crystal  space group  system  functional  remark  result  measured
monoclinic Na14Cu7Ti5Sn2O28  No. 10  -  r²SCAN+U  -  ΔEf -2.02 eV atom⁻¹  -
TaB2  I41/amd  -  r²SCAN  -  temperature coefficient of resistance (TCR) at 300 K 0.44 % per K; electrical resistivity at 77 K 1.1 μΩ cm; ρ_wire (8 nm, 300 K, best of three axes) 16 μΩ cm; current-weighted MFP at 300 K 7.0 nm; Drude relaxation time at 300 K 6.7 fs; electronic thermal conductivity from the Wiedemann–Franz law at 300 K 80 W m⁻¹ K⁻¹  -
hexagonal LaIrNi  No. 187  -  r²SCAN  -  ρ0 × λ (∥ c) 51.67 10⁻¹⁶ Ω m²  -
monoclinic YCI  No. 12  -  optB86b-vdW  -  magnetization M 0.00 Bohr magnetons per atom  -
tetragonal NbPd15Sn4  No. 123  -  r²SCAN  -  niobium electric field gradient (Vzz) 1.52 ×10²¹ V/m²; EFG asymmetry parameter η at the Nb site 0.00; Nb NQCC (absolute value) 11.7 MHz; highest-frequency Nb NQR line 1.96 MHz  -
cubic lead dibromide  No. 225  -  HSE06  -  calculated smallest valence-to-conduction band gap at the same k-point 3.869 eV  PbBr2 (Pnma): band gap 4.1 eV (8 K, two-photon excitation spectroscopy)
aluminum nitride  -  S–N complex (S_N–N_i)  HSE06  S_N–N_i(+4) has rearranged away from the named sites; S_N–N_i(+4) may not be converged  net magnetic moment of the defect with charge +4 0 μB  -
orthorhombic Tl2Cu2SnS4  No. 72  -  r²SCAN  -  thallium 6s occupation number per atom 1.9; centre of gravity of the occupied Tl 6s states with respect to the top of the valence band -5.20 eV; thallium 6p occupation number per atom 0.9; copper 3d occupation number per atom 9.8; centre of gravity of the occupied Cu 3d states with respect to the top of the valence band -1.75 eV; tin 5s occupation number per atom 1.2  -